Computed values

Calculations on Nb with SCAN yield a ν$_{iso}$ of 0.460, a single-crystal elastic constant C11 of 248 GPa, a single-crystal elastic constant C12 of 142 GPa and a single-crystal elastic constant C13 of 142 GPa. As measured, it has a Poisson's ratio of 0.38 (bcc, 293 K), a C11 of 250.3 GPa (single crystal, 77 K, ultrasonic pulse-echo) and a C12 of 134.7 GPa (bcc, single crystal).